| crystal | space group | functional | result | observed |
|---|---|---|---|---|
| fcc Ir | - | r2SCAN meta-GGA | G 239 GPa; tensile modulus 593 GPa; Poisson's ratio 0.24; calculated density 22.5 g/cc; modulus of hydrostatic compression 380 GPa; universal elastic anisotropy index 0.17 | shear modulus 209.6 GPa (polycrystal, 293 K), Young's modulus 528 GPa, Poisson's ratio 0.26 (fcc, 293 K), density 22.5 g/cm³ (given as specific gravity), bulk modulus 383 GPa (fcc, powder, 300 K, diamond-anvil cell x-ray diffraction) |
| pyrochlore O7Sn2Tm2 | - | r2SCAN meta-GGA | G 107 GPa; tensile modulus 271 GPa; Poisson's ratio 0.27; calculated density 8.36 g/cc; modulus of hydrostatic compression 194 GPa; universal elastic anisotropy index 0.06 | - |
| 6H-perovskite Ba3MgO9Ru2 | - | r2SCAN meta-GGA | G 61.9 GPa; tensile modulus 158 GPa; Poisson's ratio 0.28; calculated density 6.35 g/cc; modulus of hydrostatic compression 118 GPa; universal elastic anisotropy index 0.20 | - |
| FeRu4Zr5 | P4/mmm, #123 | r2SCAN meta-GGA | G 82.4 GPa; tensile modulus 214 GPa; Poisson's ratio 0.30; calculated density 8.89 g/cc; modulus of hydrostatic compression 179 GPa; universal elastic anisotropy index 0.53 | - |
| MgZrGaAl | Pmmm | r2SCAN meta-GGA | G 72.2 GPa; tensile modulus 172 GPa; Poisson's ratio 0.19; calculated density 4.89 g/cc; modulus of hydrostatic compression 92.1 GPa; universal elastic anisotropy index 0.05 | - |
| Hf2TiNi2Pd2As4 | Pm | r2SCAN meta-GGA | G 63.2 GPa; tensile modulus 165 GPa; Poisson's ratio 0.31; calculated density 9.56 g/cc; modulus of hydrostatic compression 143 GPa; universal elastic anisotropy index 0.18 | - |
| CoScSi2 | Pnma, #62 | r2SCAN meta-GGA | G 103 GPa; tensile modulus 251 GPa; Poisson's ratio 0.22; calculated density 4.81 g/cc; modulus of hydrostatic compression 149 GPa; universal elastic anisotropy index 0.17 | - |
| C6H12Br2N4NiO2 | P21/c, #14 | r2SCAN+rVV10 | G 6.0 GPa; tensile modulus 15.9 GPa; Poisson's ratio 0.33; calculated density 2.20 g/cc; modulus of hydrostatic compression 14.9 GPa; universal elastic anisotropy index 1.1 | - |
| Co5Si | C2/m, #12 | r2SCAN meta-GGA | G 102 GPa; tensile modulus 264 GPa; Poisson's ratio 0.29; calculated density 8.27 g/cc; modulus of hydrostatic compression 214 GPa; universal elastic anisotropy index 1.6 | - |
| F6HfNaRb | P-31c, #163 | r2SCAN meta-GGA | G 9.4 GPa; tensile modulus 24.7 GPa; Poisson's ratio 0.31; calculated density 3.90 g/cc; modulus of hydrostatic compression 20.6 GPa; universal elastic anisotropy index 1.3 | - |
| Au4Mg5Rh | P4/mmm, #123 | r2SCAN meta-GGA | G 37.9 GPa; tensile modulus 101 GPa; Poisson's ratio 0.33; calculated density 9.96 g/cc; modulus of hydrostatic compression 98.7 GPa; universal elastic anisotropy index 2.0 | - |
| La2Y3S4 | C2/m | r2SCAN meta-GGA | G 40.9 GPa; tensile modulus 104 GPa; Poisson's ratio 0.27; calculated density 5.02 g/cc; modulus of hydrostatic compression 74.9 GPa; universal elastic anisotropy index 0.68 | - |
| BaLa3Sb2Te2 | P4/mmm, #123 | r2SCAN+rVV10 | G 29 GPa; tensile modulus 72 GPa | - |
| Co3Sn4 | C2/m, #12 | r2SCAN meta-GGA | G 54 GPa | - |
| AlLa6Sn | P4/mmm, #123 | r2SCAN meta-GGA | G 23.8 GPa; tensile modulus 59.7 GPa; Poisson's ratio 0.26; calculated density 6.41 g/cc; modulus of hydrostatic compression 40.8 GPa; universal elastic anisotropy index 0.37 | - |
| Sr6Nb2O11 | P1 | r2SCAN+rVV10 | G 50 GPa; tensile modulus 129 GPa | - |
| In3Sc5Sr | P63/mcm, #193 | r2SCAN meta-GGA | G 37.7 GPa; tensile modulus 93.0 GPa; Poisson's ratio 0.23; calculated density 4.87 g/cc; modulus of hydrostatic compression 57.4 GPa; universal elastic anisotropy index 0.07 | - |
| CaCuN | P42/mmc, #131 | r2SCAN+rVV10 | G 54 GPa; tensile modulus 139 GPa | - |
| Cr8Cu3Se16Zn | R3m, #160 | r2SCAN meta-GGA | G 30.1 GPa; tensile modulus 80.2 GPa; Poisson's ratio 0.33; calculated density 5.69 g/cc; modulus of hydrostatic compression 79.5 GPa; universal elastic anisotropy index 0.02 | - |
| WMo2N3 | P4/mmm | r2SCAN meta-GGA | G 220 GPa; tensile modulus 544 GPa | - |
| KO2 | P21/c | r2SCAN meta-GGA | G 13.0 GPa; tensile modulus 33.5 GPa; Poisson's ratio 0.29; calculated density 2.34 g/cc; modulus of hydrostatic compression 26.7 GPa; universal elastic anisotropy index 1.9 | KO2 (tetragonal, I4/mmm): density 2.14 g/cm³ (298 K) |
| AuBa2 | P-3m1, #164 | r2SCAN+rVV10 | G 5.9 GPa; tensile modulus 15.4 GPa; Poisson's ratio 0.31; calculated density 5.34 g/cc; modulus of hydrostatic compression 13.2 GPa; universal elastic anisotropy index 1.8 | - |
| IrMg3Pt2Y3 | P-62m, #189 | r2SCAN meta-GGA | G 31.3 GPa; tensile modulus 84.4 GPa; Poisson's ratio 0.35; calculated density 8.08 g/cc; modulus of hydrostatic compression 92.7 GPa; universal elastic anisotropy index 0.15 | - |
| Mg7Sc6 | R-3m, #166 | r2SCAN meta-GGA | G 25.1 GPa; tensile modulus 64.6 GPa; Poisson's ratio 0.29; calculated density 2.37 g/cc; modulus of hydrostatic compression 50.4 GPa; universal elastic anisotropy index 0.38 | - |
| MgNi2Sn | Fm-3m | r2SCAN meta-GGA | G 54.6 GPa; tensile modulus 144 GPa; Poisson's ratio 0.32; calculated density 7.58 g/cc; modulus of hydrostatic compression 130 GPa; universal elastic anisotropy index 2.0 | - |
| Mg2CoRuGe2 | Ibam | r2SCAN meta-GGA | G 52.6 GPa; tensile modulus 134 GPa; Poisson's ratio 0.28; calculated density 5.98 g/cc; modulus of hydrostatic compression 100 GPa; universal elastic anisotropy index 0.35 | - |
| GeRhSm | Pnma, #62 | r2SCAN meta-GGA | G 48.7 GPa; tensile modulus 129 GPa; Poisson's ratio 0.32; calculated density 9.29 g/cc; modulus of hydrostatic compression 117 GPa; universal elastic anisotropy index 0.85 | - |
| ErPt5 | P6/mmm, #191 | r2SCAN meta-GGA | G 81 GPa; tensile modulus 215 GPa | - |
| AgP6Pd2Sb2Si3 | I-42m, #121 | DFT (PBEsol) | G 45 GPa; tensile modulus 117 GPa | - |
| B2Ni2Sr | Cmcm, #63 | r2SCAN meta-GGA | G 44.0 GPa; tensile modulus 115 GPa; Poisson's ratio 0.30; calculated density 5.02 g/cc; modulus of hydrostatic compression 87.0 GPa; universal elastic anisotropy index 26 | - |
| CoPt3O6 | P21/m | r2SCAN meta-GGA | G 45 GPa; tensile modulus 111 GPa | - |
| Hf2Pt9Sn | P4/mmm, #123 | r2SCAN meta-GGA | G 92.4 GPa; tensile modulus 245 GPa; Poisson's ratio 0.33; calculated density 19.1 g/cc; modulus of hydrostatic compression 237 GPa; universal elastic anisotropy index 0.22 | - |